{"formula": "CuV3(PO4)6", "sg": "R3", "xc": "HSE", "electronic permittivity": 4.80, "refractive index": 2.19, "birefringence": 0.055, "reflectance below the gap": 0.139, "electronic polarisability [Å³ per formula unit]": 56.2}
{"formula": "Na2Sr3US6", "sg": "C2/m", "xc": "r2SCAN+rVV10", "distance to the next valence band of its spin [eV]": 0.04}
{"formula": "Li5NbO5 (0 0 1)", "sg": "C2/m", "case": "top layer half a plane of Li, then Li and O, from the bulk band edges", "xc": "r²SCAN", "surface electron affinity [eV]": 0.86}
{"formula": "Ag16ScGa7B8S32 (1 1 0)", "sg": "I-4", "xc": "r²SCAN", "surface energy [J/m2]": 0.37}
{"formula": "Sc3CoNi2", "sg": "P4/mmm", "xc": "r²SCAN", "magnetic moment [μB/atom]": 0.15}
{"formula": "TlCu3Se2", "sg": "C2/m", "xc": "r²SCAN", "hole mass (along b) [m_e]": 0.18, "hole mass (at 10° from c) [m_e]": 2.9, "hole mass (at 10° from the normal to the bc plane) [m_e]": 6.1}
{"formula": "AlN", "sg": "Fm-3m", "xc": "HSE", "calculated smallest direct gap [eV]": 7.293, "measured": "AlN (F-43m): smallest direct gap = 5.93 eV (film, spectroscopic ellipsometry)"}
{"formula": "Nb3Mn", "sg": "Fm-3m", "xc": "r²SCAN", "volume [Å³/atom]": 16.7}
{"formula": "LuFe4Ge2", "sg": "Pnnm", "xc": "r2SCAN+SOC", "spin magnetisation [T]": 1.09}
{"formula": "HfNb2Te4Se2", "sg": "P3m1", "xc": "r2SCAN+rVV10", "band centre from the Fermi level (filled shells, Te 5p) [eV]": -2.63, "electrons per atom (filled shells, Se 4p)": 4.5, "band centre from the Fermi level (filled shells, Se 4p) [eV]": -3.03}
{"formula": "Rh5AuZn6", "sg": "Immm", "xc": "r²SCAN", "width of hyperbolic range [eV]": 0.00, "mean interband ε2 from 800 to 2500 nm": 21}
{"formula": "PbW2O6 (2 1 0)", "sg": "Fm-3m", "xc": "r²SCAN", "surface energy [J/m2]": 1.18}
{"formula": "Na3As-type Rb3Sb", "xc": "r2SCAN+rVV10", "bulk modulus [GPa]": 12}
{"formula": "Ge3Si2O(PO4)6", "sg": "P-31c", "case": "conduction electrons", "xc": "HSE", "highest power factor over relaxation time (300 K) [×10¹⁰ W/(m K² s)]": 3.3, "highest power factor over relaxation time (600 K) [×10¹⁰ W/(m K² s)]": 9.0, "highest power factor over relaxation time (900 K) [×10¹⁰ W/(m K² s)]": 14}
{"formula": "MgAgCl3", "sg": "P-31m", "case": "(11-20) biaxial strain, ε = -1.2%", "xc": "PET-MAD-S 1.6 (machine-learned potential)", "volume [Å³/atom]": 23.3}
{"formula": "NiIr7", "sg": "Fm-3m", "xc": "r²SCAN", "magnetic moment [μB/atom]": 0.32}
{"formula": "R-3m YOF(0001) covered by Fddd Ag2SO4(001)", "xc": "r2SCAN+rVV10", "work of separation [J/m²]": 0.54, "shortest distance across [Å]": 2.28, "interface dipole [eV]": 0.41}
{"formula": "LiCoCrO4", "sg": "C2/c", "xc": "r2SCAN+U", "formation energy [eV/atom]": -1.80}
{"formula": "NaZn2GaSe4", "sg": "I-42m", "xc": "r2SCAN+rVV10", "energy above hull [meV/atom]": 54, "cohesive energy [eV/atom]": 3.16, "density [g/cm³]": 4.61}
{"formula": "YTaRu2", "sg": "P4/mmm", "xc": "r²SCAN", "volume [Å³/atom]": 17.6}
{"formula": "NaCa2Si3O8(OH)", "sg": "P-1", "case": "point defect F_O, 2i Wyckoff site with reduced coordinates (0.37, 0.71, 0.35)", "xc": "HSE", "transition level above valence band (+1/-1) [eV]": 5.35, "transition level below conduction band (+1/-1) [eV]": 1.41}
{"formula": "Li3MnSbO6", "sg": "C2", "xc": "HSE", "calculated band gap [eV]": 4.19}
{"formula": "Sr10O(PO4)6", "sg": "P3", "xc": "HSE", "calculated least direct gap [eV]": 4.26, "calculated band gap with spin-orbit coupling [eV]": 4.26}
{"formula": "Chevrel-type NpMo6Se8", "xc": "r²SCAN", "band centre from the Fermi level (filled shells, Se 4p) [eV]": -3.56}
{"formula": "Mn2Co2Al7", "sg": "C2/m", "xc": "r²SCAN", "largest atomic moment [μB]": 2.65, "magnetisation [T]": 0.00, "size of the spin polarisation at Fermi level [%]": 0.00, "lead of parallel spins over the best other order [meV per magnetic atom]": -25}
{"formula": "amorphous Ge23In12Se65", "xc": "r2SCAN+rVV10", "remark": "a learned potential made the glass", "mean Born charge (Ge) [e]": 2.44, "mean Born charge (In) [e]": 2.78, "mean Born charge (Se) [e]": -1.38}
{"formula": "CsK2PdF5", "sg": "P4/mbm", "xc": "r²SCAN", "highest polar longitudinal frequency [cm-1]": 570}
{"formula": "Ru4Ga4Ge4Si", "sg": "Cmce", "xc": "r²SCAN", "density [g/cm³]": 8.32, "energy above competing phases [meV/atom]": 111, "cohesive energy [eV/atom]": 4.62}
{"formula": "Al(111) on Al2O3(0001) (corundum structure)", "xc": "r2SCAN+rVV10", "spacing [Å]": 2.19}
{"formula": "TiPdGe", "sg": "P-6m2", "xc": "LDA", "density of states within about 0.2 eV of the Fermi level [states/eV per atom]": 0.595, "mean Fermi velocity [10⁵ m/s]": 3.337}
{"formula": "Pd3Ni2AgIn2", "sg": "R3m", "xc": "HSE", "formation energy [eV/atom]": -0.28}
{"formula": "Ag2CdP2S6", "sg": "C2/c", "xc": "r2SCAN+rVV10", "electron mass (at 3° from the normal to the ab plane) [m_e]": 1.6, "electron mass (across that direction) [m_e]": 0.21}